YBiWO6 (space group P-31c, No. 163) by r2SCAN → mh (∥ ab) 0.53 m_e, hole effective mass along the c axis 0.68 m_e
AcAlIO6 (space group P312) by r2SCAN → electric field gradient (EFG) Vzz at aluminum nuclei 0.14 ×10²¹ V/m², Al-site field-gradient asymmetry parameter 0.00, abs(CQ) for Al 0.479 MHz, highest NQR transition frequency for Al 0.144 MHz, electric field gradient (EFG) Vzz at actinium nuclei -27.3 ×10²¹ V/m², Ac-site field-gradient asymmetry parameter 0.00
K2LiCoH6 (space group P-3m1) by r2SCAN+rVV10 → compression modulus 21 GPa
PdGeSe3 (space group C2/m, No. 12) by r2SCAN and r2SCAN+rVV10 → low-frequency dielectric constant 10.1
Sc2TiO5 (space group Cmcm), temperature: 900, bands: hse06, carriers: holes, doping: 19 by phonons at Γ and the response to a field (r2SCAN+U) → static relative permittivity supplied to AMSET 20.1, effective phonon energy for polar optical scattering 84 meV
Y2Sc2AlN5 (space group R3m, No. 160), ε_[1-100] = -2%, uniaxial by evGW0@r2SCAN → calculated VBM–CBM gap 0.81 eV
NbON (space group Fdd2, No. 43) by r2SCAN → bulk-to-shear modulus ratio 2.14, longitudinal sound velocity vL 7.90 km s⁻¹, transverse sound velocity 4.24 km s⁻¹, mean acoustic wave velocity 4.74 km s⁻¹, Debye characteristic temperature 638 K, amorphous limit of the lattice thermal conductivity 1.9 W/mK
IrPdCuGa (space group F-43m, No. 216), at 2.5 GPa by r2SCAN → density of states N(E) averaged over approximately EF ± 0.2 eV 0.333 states/eV per atom, average vF 5.947 10⁵ m/s
NaMnPuCl6 (space group P-31c, No. 163) by r2SCAN+U+rVV10 → net magnetic moment μ 0.00 Bohr magnetons per atom
Nb2O2(SO4)3 (space group Pna2_1, No. 33), point defect V_O, 4a (0.12, 0.65, 0.23) by r2SCAN with HSE06 band edges → luminescence band width at 300 K for capture of a hole by the defect with charge +1 0.81 eV
LaCoGe3 (space group I4mm, No. 107) by r2SCAN+rVV10 → a-axis length 4.326 angstrom, c-axis lattice parameter 9.813 angstrom; vs measured: a = 4.351, c = 9.872 Å (tetragonal BaNiSn3 type, 300 K, powder X-ray diffraction)
Ba3Lu4O9 (space group R3), Cl on O's site, site 9b at 0.11 0.76 0.47 by HSE06 (remark: further charges may be stable) → (+1/0) level relative to the valence band maximum 4.34 eV, (+1/0) level's depth below the conduction band minimum 0.75 eV
PdNi3Se6 (space group R3), neutral Pd-on-Ni antisite (site 3 of 3), 30-atom cell, from the pure elements by r2SCAN+rVV10 (remark: doubtful: it includes the strain energy of another functional's geometry) → defect formation energy 0.03 eV
LaCuHf2N4 (space group Cmcm), V on Hf's site by HSE06 → (+1/0) level relative to the valence band maximum 0.21 eV, (+1/0) level's depth below the conduction band minimum 0.80 eV
C15b YMgNi4 by r2SCAN with spin–orbit coupling → orbital moment of Ni for a-axis magnetisation 0.012 μ_B
Sc2V3Sb4 (space group P2_1/m, No. 11) by r2SCAN+rVV10 → net magnetic moment μ 0.00 Bohr magnetons per atom